Computed values

MgZnNiTi3O9 (space group P3, #143) / r²SCAN+U (remark: without LO-TO splitting) / highest phonon wavenumber at q = 0 (without LO–TO splitting) 770 cm⁻¹
Ti4NiPd intermetallic (space group Cmmm, #65), with the lattice vectors of Ti4PdAu / r²SCAN (remark: without LO-TO splitting) / highest phonon wavenumber at q = 0 (without LO–TO splitting) 287 cm⁻¹
AuSiF6 (space group P-1, #2) / r²SCAN (remark: without LO-TO splitting) / highest phonon wavenumber at q = 0 (without LO–TO splitting) 854 cm⁻¹
zirconium silicide (Zr2Si) (space group I4/mcm, #140) / PET-OMat-S (machine-learned potential) (remark: without LO-TO splitting) / highest phonon wavenumber at q = 0 (without LO–TO splitting) 330 cm⁻¹
zirconium tungsten oxide (ZrW2O8) (space group P-3m1, #164) / HSE06+D3 (remark: without LO-TO splitting) / highest phonon wavenumber at q = 0 (without LO–TO splitting) 1072 cm⁻¹ [experimental value: ZrW2O8 (P213): highest zone-centre phonon 1030 cm⁻¹ (powder, 298 K, Raman)]
yttrium bismuth oxide (Y3BiO3) (space group C2/m, #12) / r²SCAN (remark: without LO-TO splitting) / highest phonon wavenumber at q = 0 (without LO–TO splitting) 529 cm⁻¹
CTe2 (space group Cmce, #64), pressure: 6 GPa / r²SCAN+D3(BJ) (remark: without LO-TO splitting) / highest phonon wavenumber at q = 0 (without LO–TO splitting) 1017 cm⁻¹
Cd3ZnSTe3 (space group R3m, #160), (11-20) in-plane biaxial strain of -3% / HSE06 (remark: without LO-TO splitting) / highest phonon wavenumber at q = 0 (without LO–TO splitting) 282 cm⁻¹
(ClO2)BF4 (space group Cc, #9) / r²SCAN+rVV10 (remark: without LO-TO splitting) / highest phonon wavenumber at q = 0 (without LO–TO splitting) 1337 cm⁻¹
CdSn2Se3 (space group Immm) / PET-OMat-S (machine-learned potential) (remark: without LO-TO splitting) / highest phonon wavenumber at q = 0 (without LO–TO splitting) 134 cm⁻¹
Rb2TeI6 (space group Fm-3m, #225) / r²SCAN+rVV10 (remark: has imaginary modes; without LO-TO splitting) / highest phonon wavenumber at q = 0 (without LO–TO splitting) 164 cm⁻¹
CsInP2O7 (space group P2_1/c, #14) / r²SCAN (remark: without LO-TO splitting) / highest phonon wavenumber at q = 0 (without LO–TO splitting) 1237 cm⁻¹
Cd2SiTe4 (space group I-42m) / MACE-MPA-0+D3(BJ) (machine-learned potential) (remark: without LO-TO splitting) / highest phonon wavenumber at q = 0 (without LO–TO splitting) 352 cm⁻¹
Zr4Te3Se (space group C2, #5) / PBEsol (remark: without LO-TO splitting) / highest phonon wavenumber at q = 0 (without LO–TO splitting) 240 cm⁻¹
B2 MnPd, +1.8% shear, axes [110] and [001] / PBEsol (remark: not the ground state; without LO-TO splitting) / highest phonon wavenumber at q = 0 (without LO–TO splitting) 218 cm⁻¹
potassium silver arsenide (K2AgAs) (space group Cmcm, #63) / r²SCAN+rVV10 (remark: without LO-TO splitting) / highest phonon wavenumber at q = 0 (without LO–TO splitting) 228 cm⁻¹